Calculated properties

r2SCAN+U+rVV10 gives Rb2MnF5 in P4/mmm, no. 123 a largest atomic moment of 3.28 μB, a magnetisation of 0.00 T and a lead of parallel spins over the best other order of -45 meV per magnetic atom. In experiments on it, the ordered moment is 3.3 μB (for Mn, neutron powder diffraction). DFT (r2SCAN) predicts that CaCo2PtO6 in C2/m, no. 12 (temperature: 300) has a free path beyond which half of the heat is carried at 300 K by the Boltzmann equation in r2SCAN of 62.1 nm.